Q: What does r²SCAN give for BBi<sub>2</sub>Sc<sub>6</sub> in No. 225?
A: The states at the Fermi level is 0.65 per eV per atom.

Q: What does DD-RSH-CAM give for a native O interstitial (O<sub>i</sub>) in orthorhombic barium orthosilicate?
A: The transition level above valence band (+1/0) is 2.23 eV, the transition level below conduction band (+1/0) is 5.98 eV, the transition level above valence band (0/-2) is 4.32 eV and the transition level below conduction band (0/-2) is 3.89 eV.

Task: estimate the r²SCAN+rVV10 result for the TaN-ended tungsten carbide-structured TaN(10−11)/Pd(001) interface (remark: this method failed its lab check).
Answer: work of separation 3.86 J/m², work of adhesion (at most twice the metal's surface energy) 3.86 J/m² and contact angle 33 degrees

Q: What does r²SCAN give for MnPt<sub>7</sub> in No. 139 (ε_[001] = +1.5%, uniaxial)?
A: The density of states within about 0.4 eV of the Fermi level is 1.041 states/eV per atom and the largest spin moment on one atom is 4.145 μB.

Task: estimate the r²SCAN result for AlIn<sub>3</sub>Mg<sub>4</sub> in No. 123.
Answer: resistivity times mean free path along worst axis 10.2 ×10⁻¹⁶ Ω m²

Q: What does r²SCAN+rVV10 give for PaPdS<sub>3</sub>Tl in No. 63?
A: The hole mass (along c) is 1.0 m_e, the hole mass (along b) is 1.7 m_e and the hole mass (along a) is 2.7 m_e.

Task: estimate the GW (G0W0 from r²SCAN) result for AsFO in No. 9.
Answer: calculated band gap 7.10 eV

Q: What does r²SCAN+U give for CaZnNiF6 in P42nm?
A: The mean Bader charge (Ca) is 1.69 e, the mean Bader charge (Zn) is 1.53 e, the mean Bader charge (Ni) is 1.51 e and the mean Bader charge (F) is -0.79 e.

Task: estimate the r²SCAN shifted to the HSE06 gap result for CsCr5Se8 in C2/m.
Answer: calculated onset above band gap 0.32 eV, onset of direct absorption at 10 per μm 1.38 eV, direct absorption at 589 nm 28 per μm and efficiency of an ideal solar cell 0.5 μm thick by direct absorption 21.7 %

Q: What does r²SCANh give for Al<sub>4</sub>C<sub>36</sub>Si<sub>33</sub> in No. 1?
A: The calculated band gap is 2.97 eV.

Task: estimate the r²SCAN result for Ga<sub>2</sub>La<sub>2</sub>Pd<sub>3</sub>Pt in No. 156.
Answer: wavelength (dip in reflectance) 520 nm and reflectance (dip in reflectance) 37 %

Q: What does r²SCAN give for Co<sub>2</sub>ITb<sub>2</sub> in No. 194?
A: The elastic constant (C11) is 118 GPa, the elastic constant (C12) is 56.0 GPa, the elastic constant (C13) is 23.3 GPa, the elastic constant (C33) is 107 GPa and the elastic constant (C44) is 24.5 GPa.

Task: estimate the r²SCAN result for AsCeNi(0001) surface in No. 187 (terminated by half a layer of Ce over NiAs).
Answer: moment within spheres of topmost atoms (Ce) 1.05 μB

Q: What does r²SCAN give for AlCa<sub>2</sub>FO<sub>9</sub>Si<sub>2</sub>Ti in No. 1 (remark: signs depend on the cell's orientation)?
A: The piezoelectric strain coefficient (d11) is 0.1 pC/N, the piezoelectric strain coefficient (d12) is 0.1 pC/N, the piezoelectric strain coefficient (d13) is 0.3 pC/N, the piezoelectric strain coefficient (d14) is -0.3 pC/N, the piezoelectric strain coefficient (d15) is -0.7 pC/N and the piezoelectric strain coefficient (d16) is 0.8 pC/N.

Task: estimate the r²SCAN result for S in place of Si at the interface of NiSi(101) on Si(111) (0.97×10¹⁴ per cm²) (remark: an idealized interface; this method failed its lab check).
Answer: segregation energy (from the interior of Si) -3.15 eV, segregation energy (from the interior of NiSi) -2.63 eV and shift of the electron barrier (doped less clean) -0.08 eV

Task: estimate the r²SCAN result for Ag<sub>2</sub>AlCaS<sub>4</sub> in No. 121.
Answer: resistivity times mean free path along worst axis 75.5 ×10⁻¹⁶ Ω m²

Task: estimate the GGA-PBEsol result for lithium triniobate in No. 8 (P = 8 GPa).
Answer: calculated smallest direct gap 2.653 eV
Experimentally, LiNb3O8 (P21/c) at ambient pressure has a band gap of 3.71 eV (powder, diffuse reflectance).

Q: What does r²SCAN give for Ir<sub>5</sub>Rh<sub>3</sub>S<sub>2</sub>Sb<sub>8</sub>Se<sub>6</sub> in No. 146?
A: The bulk modulus is 136 GPa.

Task: estimate the r²SCAN result for Ca<sub>6</sub>PoSe<sub>5</sub> in No. 12.
Answer: r2SCAN gap without the coupling 2.19 eV

Task: estimate the HSE06+D3 result for tellurium tetraiodide in No. 141.
Answer: volume 39.7 Å³/atom

Task: estimate the rev-vdW-DF2 result for D022 Pt<sub>3</sub>V.
Answer: net magnetic moment 0.13 μB/atom
When it is measured, the saturation moment per atom is 0.025 μB (4.2 K, high-field magnetization to 150 kOe).

Q: What does r²SCAN+rVV10 give for selenium disulfide in No. 1?
A: The formation energy is 0.11 eV/atom.

Task: estimate the r²SCAN result for Fe5Si3 in I4/mcm.
Answer: states at the Fermi level 0.37 per eV per atom

Q: What does r²SCAN give for AcLa<sub>2</sub>O<sub>8</sub>Pu in No. 10?
A: The energy above hull is 43 meV/atom, the cohesive energy is 6.37 eV/atom, the density is 7.98 g/cm³ and the formation energy with spin-orbit coupling is -3.302 eV/atom.

Q: What does r²SCAN give for Ca<sub>3</sub>Ni<sub>6</sub>Pd<sub>2</sub>Pt in No. 166?
A: The field gradient Vzz (Ni) is -1.07 ×10²¹ V/m², the field gradient's asymmetry (Ni) is 0.94, the quadrupole coupling size (Ni) is 4.21 MHz, the highest NQR line (Ni) is 2.40 MHz, the field gradient Vzz (Pd) is -4.45 ×10²¹ V/m² and the field gradient's asymmetry (Pd) is 0.00.

Q: What does r²SCAN+rVV10 give for Bi<sub>3</sub>Fe<sub>2</sub>La<sub>7</sub> in No. 65?
A: The net magnetic moment is 0.00 μB/atom.

Q: What does r²SCAN+rVV10 give for inverse perovskite Ba<sub>3</sub>GeO in No. 62 (for T = 300 K)?
A: The cubic forces at classical thermal displacements percent of harmonic is 20, the four phonon percent of heat carrying phonons scattering is 11 and the tunnelling percent of conductivity is 20.

Q: What does r²SCAN give for an isolated Bi impurity in Hf<sub>2</sub>N<sub>2</sub>Ti in No. 12 (remark: it replaces Hf)?
A: The heat of solution at saturation is 4.94 eV and the change of volume is 10.0 Å³ per solute atom.

Task: estimate the r²SCAN with spin–orbit coupling result for S<sub>2</sub>Sb in No. 12.
Answer: undoped conductivity over relaxation time (best conducting, 600 K) 5.9e-05 ×10¹⁸ per Ω m s, undoped conductivity over relaxation time (best conducting, 900 K) 0.0073 ×10¹⁸ per Ω m s, undoped conductivity over relaxation time (second, 600 K) 3.9e-05 ×10¹⁸ per Ω m s, undoped conductivity over relaxation time (second, 900 K) 0.0046 ×10¹⁸ per Ω m s, undoped conductivity over relaxation time (third, 600 K) 5.5e-06 ×10¹⁸ per Ω m s and undoped conductivity over relaxation time (third, 900 K) 0.00069 ×10¹⁸ per Ω m s

Q: What does GGA-PBEsol give for substitutional Se on the B site (SeB) in chalcopyrite BCuS<sub>2</sub> (1 in every 10 substituted)?
A: The substitution energy is 3.58 eV.

Task: estimate the r²SCAN result for Al<sub>2</sub>MnO<sub>2</sub>Ru<sub>3</sub>Zr<sub>6</sub> in No. 44.
Answer: bulk modulus 171 GPa

Task: estimate the r²SCAN with spin–orbit coupling result for B<sub>12</sub>Br<sub>12</sub>Cs<sub>2</sub> in No. 148.
Answer: valence spin splitting 0.00 meV, valence spin splitting coefficient α 0.00 eV Å, conduction spin splitting 0.00 meV and conduction spin splitting coefficient α 0.00 eV Å